First-principles data

D019 Zr3Al was studied in DFT-r2SCAN, where its volume equals 21 Å³/atom. As measured, Zr3Al (Pm-3m) has a volume of 21.18 Å³/atom (diffraction).